{"formula": "calcium magnesium bromide Ca3MgBr8", "sg": "R-3m, #166", "xc": "r2SCAN+rVV10", "monolayer strain on release from the crystal [%]": -0.2, "d_interlayer (bulk) [Å]": 6.27, "minimum interlayer atom–atom distance [Å]": 3.88}
{"formula": "RaSiN2", "sg": "Cmce", "xc": "r²SCAN", "E above hull [meV atom⁻¹]": 0.0, "cohesive energy Ec [eV atom⁻¹]": 5.19, "D_calc [g cm⁻³]": 7.24, "formation energy per atom including spin-orbit coupling [eV atom⁻¹]": -1.264}
{"formula": "alpha-Bi2SeO5", "sg": "Aem2", "xc": "r2SCAN+D3(BJ)", "mean atomic volume [A^3/atom]": 15.8, "lab value": "volume 15.91 Å³/atom (293 K, diffraction)"}
{"formula": "InAl3N3As", "sg": "R3m, #160", "xc": "GGA-PBEsol", "formation energy [eV atom⁻¹]": -0.55}